## Au2In [I4/mmm, no. 139], fixed Au2Al cell
DFT-LDA results
calculated band-gap energy: 0.00 eV

## MnRhAs [P-62m, no. 189]
r2SCAN meta-GGA results
calculated band-gap energy: 0.00 eV

## AsTeSe2 [C2/c, no. 15]
HSE06 hybrid DFT results
calculated band-gap energy: 1.65 eV

## 3R-MoSe2 [R3m], +2.4% biaxial strain in the (0001) plane, other dimensions held
r²SCAN+D3(BJ) results
calculated band-gap energy: 0.71 eV
experiment: MoSe2 (R3m): optical gap = 1.54 eV (nanostructure, 1 layer, photoluminescence)